First-principles data

With r2SCAN+U, we obtain for tetragonal Cr3Na2O8Si2 [I4] a maximum local moment m_max of 3.09 Bohr magnetons, a μ_0M of 0.25 T and an E(lowest non-FM order) − E(FM) of -180 meV per magnetic atom.
With r2SCAN, we obtain for OsSe2 [Pa-3] a V/N of 18 Å3/atom. As measured, it has a volume of 17.52 Å³/atom (diffraction).
With PBE, we obtain for YAs [Fm-3m] (on the lattice of ScAs) a DOS within ~0.2 eV of E_F of 0.123 states/eV per atom, a Drude plasma energy ħω_p averaged over directions of 3.095 eV and a (ρλ)_avg over directions of 41.27 10⁻¹⁶ Ω m².
Calculations on rhombohedral Br2SY2 [R-3m] with r2SCAN+rVV10 yield a current spin polarisation (positive for majority spin) of 0.0 %, an rms group velocity of electrons at the Fermi energy of 4.34 10⁵ m/s, a smallest principal value of the plasma frequency tensor of 0.22 eV, a ρ_0λ of 39.1 10⁻¹⁶ Ω m², a minimum ρλ over the transport axes of 26.1 10⁻¹⁶ Ω m² and a largest principal plasma frequency of 3.11 eV.
Calculations on rhombohedral Mn2NbO6Sc [R3] with r2SCAN+U yield a density of 4.92 g/cm^3.
With r2SCAN+D4, we obtain for rhombohedral HfPtS2Se2 [R-3m] a density of 7.21 g/cm^3 and a signed distance to the hull of all other phases (positive above) of 6 meV atom⁻¹.
Calculations on YZrN2 [P4/mmm] with r2SCAN yield a V/N of 13 Å3/atom.
With r2SCAN+U, we obtain for rhombohedral trimanganese tellurate [R-3] a density of 5.28 g/cm^3. In experiments on it, the density is 5.31 g/cm³ (Mg3TeO6 type, X-ray density).